MoTeSe in P3̄m1 by r2SCAN+rVV10 => formation energy -0.50 eV/atom
AcInOS2 in P4/nmm by MS2 (remark: doubtful: it includes the strain energy of another functional's geometry) => formation energy -1.95 eV/atom
MgZnTe2 in R3m by r2SCAN+rVV10 => formation energy -0.76 eV/atom
CsCl-type PdSc by RPA@r2SCAN (remark: doubtful: it includes the strain energy of another functional's geometry) => formation energy -0.92 eV/atom; vs experiment: formation enthalpy -179 kJ/mol